Simulation summary

| compound | symmetry | case | experiment | theory | remark | V/N [A^3/atom] |
|---|---|---|---|---|---|---|
| AgCeRaSe3 | Cmcm | - | - | r2SCAN+rVV10 | - | 29.1 |
| Ba6La2Al4O15 | P2/c | - | - | r2SCAN | - | 16.6 |
| As3B4P | P-43m | - | - | r2SCAN | - | 13.2 |
| Ag2Cd3Sn | C2/m | - | - | PBEsol | - | 20.0 |
| Nb4W5 | I4/mmm | - | - | r2SCAN | - | 16.7 |
| Cl6Cs2HgSr | Fm-3m | - | - | r2SCAN+rVV10 | - | 32.4 |
| BaO3Zr | I4/mcm | -1.5% biaxial strain in the (001) plane | unstrained BaO3Zr (Pm-3m): volume 14.73 Å³/atom (diffraction) | PBEsol | - | 14.3 |
| AuO5Se2 | C2/c | - | - | r2SCAN+rVV10 | - | 14.9 |
| Au2La3Ni2 | C2/m | - | - | PBEsol | - | 23.0 |
| antifluorite Cl6K2Sn | - | +1% biaxial strain in the (001) plane | unstrained Cl6K2Sn (Fm-3m): volume 27.45 Å³/atom (diffraction) | PET-OMat-S (machine-learned potential) | - | 30.3 |
| scheelite CaO4W | - | - | volume 13.04 Å³/atom (298 K, diffraction) | PBEsol, at 300 K with vibrations, on the crystal relaxed again in that | - | 13.0 |
| Sc2AlIn | Fm-3m | - | - | MS2 | - | 20.7 |
| As5Ga3In3Sb | Pmm2 | - | - | r2SCAN+SOC | - | 26.5 |
| CaMg2N4W | Pmn21 | - | - | r2SCAN | - | 14.0 |
| LaNi2Ge2 | I4/mmm | - | - | r2SCAN | - | 17.3 |
| AuMg5Zn4 | P4/mmm | - | - | r2SCAN | - | 17.4 |
| C7H6N4S | P-1 | - | volume 11.13 Å³/atom (100 K, diffraction) | r2SCAN+rVV10 | - | 10.5 |
| BaS3 | P-421m | - | BaS3 (P21212): volume 24.16 Å³/atom (diffraction) | MACE-MPA-0 (machine-learned potential) | - | 26.5 |
| CuHf6O13 | P-1 | - | - | r2SCAN | - | 11.5 |
| stishovite (O2Si) | - | - | volume 7.75 Å³/atom (diffraction) | r2SCAN | - | 7.8 |
| KO2Tb | R-3m | - | - | r2SCAN | - | 16.2 |
| KTi2SbO6 | Pmm2 | - | - | r2SCAN | - | 13.2 |
| FeIn2TeSe3 | P1 | - | - | r2SCAN+rVV10 | - | 28.6 |
| AuCl6Ge2Li | R-3 | - | - | r2SCAN | - | 33.0 |
| MgO3Si | C2/m | - | MgO3Si (Pbca): volume 10.43 Å³/atom (diffraction) | r2SCAN | - | 9.9 |
| Cs3LiS6Th2 | C2/m | - | - | r2SCAN+rVV10 | - | 30.4 |
| CaRhZn | Pnma | - | - | PET-OMAD-S (machine-learned potential) | - | 18.6 |
| delafossite AlCuO2 | R-3m | - | volume 10.04 Å³/atom (diffraction) | r2SCAN0 | - | 9.8 |
| AgGeMn2Te4 | I-42m | - | - | r2SCAN+rVV10 | - | 31.2 |
| Ca2InPd | P4/mmm | - | - | PET-OMat-S (machine-learned potential) | doubtful: it relaxed to a cell whose proportions differ from the given one's by over 8% | 25.3 |
| Ga7P3N3Sb | R3m | - | - | r2SCAN | - | 17.3 |
| β-GaSe | P63/mmc | +0.5% uniaxial strain along [0001] | unstrained GaSe (P63/mmc): volume 24.13 Å³/atom (diffraction) | HSE06+D3 | - | 25.2 |